| Compound | Space group | System | Method | Remark | Result | experimental value |
|---|---|---|---|---|---|---|
| orthorhombic CuP2Se | No. 61 | P-site vacancy, site 8c at 0.2 0.52 1.0, in the growth that favours it most | r2SCAN+rVV10 with HSE06 band edges | further charges may be stable | formation energy with the Fermi level at midgap 1.69 eV | - |
| CrPd14Bi | P4/mmm | - | r²SCAN | - | bismuth 6p occupation number per atom 2.9; centroid of the occupied Bi 6p PDOS (E_F = 0) -4.75 eV | - |
| orthorhombic MgSeO4 | No. 62 | native Mg interstitial | r2SCAN with HSE06 band edges | further charges may be stable | ZPL (h⁺ capture at q = +1) 3.11 eV; E_rel (h⁺ capture at q = +1) 2.03 eV; average phonon energy ⟨ħω⟩ for hole trapping at a defect of charge +1 47 meV; lower limit of the Huang-Rhys parameter for hole capture at q = +1 43.0; classical activation energy for non-radiative capture of a hole by the defect with charge +1 0.14 eV; emission peak energy for radiative hole capture in charge state +1 1.08 eV | - |
| trigonal La2H2TeSe | No. 164 | - | r²SCAN | - | E_g (r2SCAN, no SOC) 2.22 eV | - |
| monoclinic C16H12I2MnN8 | No. 15 | - | r2SCAN+rVV10 | - | heat of formation -0.02 eV per atom | - |
| monoclinic Sr2CoTeO6 | No. 14 | - | r2SCAN+U | - | largest atomic magnetic moment 2.61 Bohr magnetons; magnetization 0.00 T; lowest energy among non-FM spin configurations, referenced to FM -13 meV per magnetic atom | ordered moment = 2.25 μB (for Co, 4 K, neutron powder diffraction) |
| orthorhombic Mg5Pt6Ag | No. 71 | - | r²SCAN | - | DOS(E_F) (with SOC) 0.26 per eV per atom | - |
| tetragonal LaPd4In8 | No. 139 | - | r²SCAN | - | ρ × λ (worst axis) 19.3 ×10⁻¹⁶ Ω m² | - |
| L12 TaRh3 | - | -1.2% uniaxial strain along [001] | HSE06 | - | electronic density of states near the Fermi level (within about 0.2 eV) 0.334 states/eV per atom; mean carrier speed at the Fermi energy 7.017 10⁵ m/s; strain energy per atom 2.427 meV atom⁻¹; uniaxial stress σ (positive in tension) -4.347 GPa | - |
| monoclinic AgCdInS3 | No. 9 | carriers: holes | HSE06 | - | smallest principal hole effective mass (HSE06) 0.93 m0; HSE06 hole effective mass along the heaviest direction 3.08 m0; assured HSE06 hole DOS effective mass 1.53 m0; hole Fermi surface complexity factor (HSE06) 1.2; assured hole Fermi surface complexity factor (HSE06) 1.2; min[E_VB1(k) − E_VB2(k)] for the top two valence bands near the VBM (HSE06) 0.03 eV | - |
| wurtz-stannite Li2CdSnS4 | - | at 300 K | r²SCAN | - | cubic anharmonicity of the forces at classical thermal amplitudes as a percentage of the harmonic term 22; 100 × τ_4ph⁻¹/τ_total⁻¹ for heat-carrying modes 12; off-diagonal contribution to lattice thermal conductivity in percent 2 | - |
| AlAs | P42/mnm | - | r²SCAN | - | bandgap pressure coefficient α_P 18.1 meV/GPa; calculated dE_g/d ln V -1.24 eV; calculated hydrostatic deformation potential of the lowest direct gap (dE/d ln V) 1.55 eV; bulk modulus (K) 68.6 GPa | AlAs (F-43m): bulk modulus = 75.3 GPa |
| cubic Mg2NiAu | No. 225 | - | HSE06 | - | incompressibility 91 GPa | - |
| monoclinic Na2CaZrSi2O7F2 | No. 14 | O-site vacancy, site 4e at 0.13 0.52 0.23, in the growth that favours it most | r2SCAN with HSE06 band edges | further charges may be stable | formation energy at the VBM for charge state +2 -6.27 eV; formation energy at the VBM for charge state +1 -2.12 eV; formation energy at the VBM for charge state 0 1.12 eV | - |
| tetragonal LiMg2AlS4 | No. 82 | - | DD-r2SCANH | - | calculated bandgap energy 5.72 eV | - |
| orthorhombic Ba4PtZn3 | No. 25 | - | r²SCAN | - | G 6.8 GPa; modulus of elasticity 18.4 GPa; negative ratio of transverse to axial strain 0.36; ρ_calc 5.74 g/cm3; bulk modulus (K) 20.6 GPa; universal anisotropy factor A_U 1.9 | - |
| monoclinic Sb7O5F11 | No. 5 | - | r²SCAN | - | E_above_hull 24 meV atom⁻¹; E_coh per atom 3.91 eV per atom; ρ_calc 5.16 g/cm3; heat of formation with spin-orbit effects included -2.080 eV per atom | - |
| orthorhombic Hf3Zr3CN5 | No. 25 | - | optB88-vdW | - | electronic density of states near the Fermi level (within about 0.4 eV) 0.273 states/eV per atom | - |
| monoclinic CoV2S6 | No. 12 | - | rVV10 | - | heat of formation -0.78 eV per atom | - |
| tetragonal CuIn2PSe2 | No. 119 | - | r2SCAN+rVV10 | - | average on-site force constant of Cu 60 N/m; average on-site force constant of In 141 N/m; average on-site force constant of P 167 N/m; average on-site force constant of Se 131 N/m | - |
| tetragonal Re2Al | No. 139 | (103) face | r²SCAN | - | specific surface energy 2.93 J m⁻² | - |
| rhombohedral Ca2Pd3Sn2 | No. 160 | - | r²SCAN | - | interband contribution to ε_2 at 0.5 eV 82; interband contribution to ε_2 at 0.75 eV 37; interband contribution to ε_2 at 1 eV 23; interband contribution to ε_2 at 1.25 eV 13; interband contribution to ε_2 at 1.5 eV 7.9; interband contribution to ε_2 at 2 eV 8.9 | - |
| tetragonal In4Ga | No. 125 | neutral In-site vacancy, In-rich | r²SCAN | - | formation energy E_f 0.39 eV | - |
| BaMgO2 | P3121 | - | DD-r2SCANH with spin-orbit coupling | - | minimum direct energy gap less the fundamental gap with the dielectric-dependent hybrid DD-r²SCANH 0.11 eV | - |